Within LDA (VWN), WC-type NbN (+2% biaxial strain in the (11-20) plane, other dimensions held) is found to have a density of states within about 0.2 eV of the Fermi level of 0.112 states/eV per atom.

Within DFT-r2SCAN, lithium technetium chloride (Li$_2$TcCl$_6$) (C2) is found to have a largest atomic moment of 2.06 μB, a magnetisation of 0.00 T and a lead of parallel spins over the best other order of -5.4 meV per magnetic atom.

In the lab, AlN (F-43m) shows a highest zone-centre phonon of 646 cm⁻¹ (film, infrared spectroscopic ellipsometry). Within DFT-PBEsol, wurtzite AlN (P6$_3$mc) (at 1.5 GPa) (remark: without LO-TO splitting) is found to have a highest zone-center phonon frequency of 721 cm⁻¹.

When CuBr (zincblende, F-43m) is measured, the formation enthalpy is -105 kJ/mol (298 K). CuBr (P-3m1) was studied in r2SCAN+rVV10, where its formation energy equals -0.31 eV per atom.

Within DFT-r2SCAN, Cs2SiF6 (P63mc) is found to have a net magnetic moment of 0.00 μB per atom.

Within PET-OMat, lithium nickel germanide (LiNi$_3$Ge) (R3m) is found to have a rise of pressure for each kelvin at fixed volume and 300 K by a learned potential of 6.50 MPa/K.

Within MS2, a two-dimensional (2D) nanosheet of molybdenum sulfide (MoS$_2$) (two layers, turned 180°, S over S) is found to have an electron affinity of 4.32 eV.

BeGa2S4 (I-4) was studied in HSEsol, where its computed least direct gap equals 3.75 eV, its density equals 3.52 g/cm³ and its energy above competing phases equals 6 meV/atom.

Pr$_2$Co$_2$B$_2$Cl (P$\bar{4}$m2) was studied in DFT-r2SCAN, where its formation energy equals -0.83 eV per atom.

Within VASP (PBEsol), a Σ5(310) boundary in iron decorated with boron and zirconium is found to have a boundary energy of -0.899 J/m², a segregation energy of -1.94 eV per solute and a boundary expansion of 1.04 Å.

Measurements on AlSCl (orthorhombic) find a density of 1.87 g/cm³. Within r2SCAN+rVV10, AlSCl (Pca2$_1$) is found to have a density of 2.21 g/cm³, an energy above competing phases of 12 meV/atom and a cohesive energy of 4.22 eV/atom.

Within DFT-r2SCAN, intermetallic Hf$_8$Ni$_9$Sn$_8$ (F$\bar{4}$3m) is found to have a density of 10.64 g/cm³, an energy above competing phases of 35 meV/atom, a cohesive energy of 5.38 eV/atom and a states at Fermi level of 0.15 per eV per atom.